Formula & Symmetry & Case & Functional & Calculated E_gap [eV] & observed \\
\hline
Na2Ag2GeSn & P-6m2 & - & HSE06 & 0.00 & - \\
K2Li4LuScSb4 & C2/m, #12 & - & r²SCAN0 & 1.83 & - \\
YScO2Se & P21/m, #11 & - & HSE06 & 3.25 & - \\
melonite (NiTe2) & - & - & LDA & 0.00 & band gap = 0 eV (a metal, no gap) \\
CuCoCrO4 & P4122, #91 & - & HSE06 & 1.22 & - \\
Cr2AsTe6 & P-31m, #162 & - & r²SCAN+rVV10 & 0.00 & - \\
tetragonal LaVO4 & I41/amd & +2.25% biaxial strain in the (001) plane, other dimensions held & HSE06 & 4.66 & unstrained LaVO4 (monoclinic monazite, P21/c): band gap = 3.5 eV (powder) \\
Ag2BiSbSe4 & Cmme, #67 & - & HSE06 & 0.00 & - \\